Computed values

Compound, Symmetry, System, observed, Functional, Remark, Result
tetragonal SrSnO3, I4/mcm, Sn vacancy, -, r2SCAN with HSE06 band edges, -, charge-state transition level (3-/4-) referenced to the VBM 1.91 eV; charge-state transition level (3-/4-) under the CBM 1.57 eV
cubic perovskite BaZrO3, -, -, "Debye temperature 544 K (from elastic constants, ultrasonic pulse echo)", r2SCAN meta-GGA, -, ratio of bulk modulus to shear modulus 1.63; longitudinal sound velocity 6.94 km/s; shear wave velocity 4.04 km/s; Debye sound velocity v_D 4.48 km/s; T_D 542 K; κ_min 1.4 W m⁻¹ K⁻¹
rhombohedral Ba6Sr12Ca, R-3, -, -, r2SCAN meta-GGA, -, Bader volume averaged over Ba sites 56.3 Å3; Bader volume averaged over Sr sites 62.7 Å3; Bader volume averaged over Ca sites 72.0 Å3
L10 FeNi, -, -, -, PBEsol+DMFT, -, highest long-lived on-site d-electron moment in the paramagnetic (PM) phase 2.075 μ_B; maximum instantaneous local moment of a d shell 2.497 μ_B
layered monoclinic GeS2, -, substitutional P impurity at the Ge site, -, "the study of a defect (r2SCAN+rVV10, against HSE06's band edges)", -, defect formation energy at mid-gap under the most favorable growth conditions 0.40 eV
cubic Fe9Se8, Fm-3m, -, -, r2SCAN meta-GGA, doubtful: it includes the strain energy of another functional's geometry, ΔE_f -0.16 eV atom⁻¹
m-HfO2, -, substitutional Sr impurity at the Hf site complexed with a substitutional Al impurity at the Hf site, -, PBE0, the host may rearrange around Al_Hf–Sr_Hf(0); the host may rearrange around Al_Hf–Sr_Hf(-1), acceptor ionization energy (0/1-) 1.02 eV
rhombohedral CaBi2O3(TeO3), R3, -, -, r2SCAN shifted to the HSE06 gap+SOC, -, RI at 589 nm (polarization ⊥ c) 2.50; n_c(589 nm) 2.32
Cs2SnP2, Ibam, -, -, r2SCAN meta-GGA, -, magnetization M 0.00 μB/atom
interface of SrZrO3 with BiYO3 (substrate: SrZrO3(001)), -, -, -, a dielectric-dependent hybrid+SOC, -, valence band discontinuity ΔE_v (positive if higher in SrZrO3) -1.460 eV; computed energy gap of SrZrO3 5.925 eV; computed energy gap of BiYO3 3.593 eV
NiAs-type ZrTe, P63/mmc, -, -, r2SCAN meta-GGA, -, imaginary part of the dielectric constant due to interband transitions at 0.5 eV 53; imaginary part of the dielectric constant due to interband transitions at 0.75 eV 43; imaginary part of the dielectric constant due to interband transitions at 1 eV 36; imaginary part of the dielectric constant due to interband transitions at 1.25 eV 30; imaginary part of the dielectric constant due to interband transitions at 1.5 eV 24; imaginary part of the dielectric constant due to interband transitions at 2 eV 17
monoclinic CaNb2O6, P21/c, -, -, DD-r2SCANH with spin-orbit coupling, -, DD-r²SCANH E_g(min. direct) − E_g(fundamental) 0.02 eV